1. hafnium niobium carbide (HfNbC$_{2}$) in P6$_{3}$/mmc, hexagonal: DFT (r2SCAN) volume 12.0 Å³ per atom
2. Mn$_{3}$Al$_{2}$Si$_{3}$O$_{12}$ in Ia$\bar{3}$d, cubic: vdW-DF2 volume 10.4 Å³ per atom; vs experiment: volume 9.81 Å³/atom (348 K, diffraction)